Simulation summary

formula  symmetry  case  functional  result  observed
Ir3Rh  P4/mmm  neutral Ir vacancy (next to 8 Ir and 4 Rh), 32-atom cell, Ir-rich  r²SCAN+SOC  E_f 1.6 eV  -
RbKZnSn  No. 11  -  r2SCAN  effective mass of electrons 0.86 mₑ  -
CaSn2F6  No. 2  -  r²SCAN+rVV10  elastic stiffness constant C44 12.9 GPa; elastic stiffness constant C55 18.0 GPa; elastic stiffness constant C66 15.3 GPa; elastic stiffness constant C14 -0.9 GPa; elastic stiffness constant C15 -0.6 GPa; elastic stiffness constant C16 -0.1 GPa  -
La2Rh4As3P  No. 115  -  r2SCAN  logarithmic volume derivative of the magnetic moment 6.78; bulk modulus (K) 142 GPa  -
monoclinic InSe  C2/m  -  r²SCAN+rVV10  rms vibrational amplitude of indium along a single axis at T = 298 K 0.125 Å; rms vibrational amplitude of selenium along a single axis at T = 298 K 0.116 Å  -
CaCu4P2  No. 14  -  r2SCAN  calculated band gap 0.0 eV  -
LiMn3(HSeO3)6(SeO3)2  No. 148  -  r²SCAN+U  average Bader volume per Li atom 3.2 Å³; average Bader volume per Mn atom 8.0 Å³; average Bader volume per H atom 1.5 Å³; average Bader volume per Se atom 16.3 Å³; average Bader volume per O atom 15.4 Å³  -
BaSr(CN2)Cl2  No. 8  -  r2SCAN  calculated minimum direct band gap 4.73 eV  -
ErPd2In  No. 225  -  r2SCAN  volume per atom 19 Å^3/atom  volume 18.63 Å³/atom (diffraction)
La4AuIn  P21/m  -  r2SCAN  imaginary part of the interband dielectric function at 3 eV 8.6; imaginary part of the interband dielectric function at 5 eV 5.5  -
BaAgTe2S4  No. 121  -  r²SCAN+rVV10  plasma frequency 3.04 eV; RMS Fermi velocity 5.65 ×10⁵ m/s; product of resistivity and mean free path 31.6 ×10⁻¹⁶ Ω m²; smallest principal plasma frequency 2.83 eV; maximum plasma frequency 3.14 eV; resistivity scaling figure of merit ρλ for the best axis 31.4 ×10⁻¹⁶ Ω m²  -
CsCrPuCl6  C2  -  r²SCAN+U  energy above the hull (EAH) 37 meV atom⁻¹; mass density 3.35 g/cm^3  -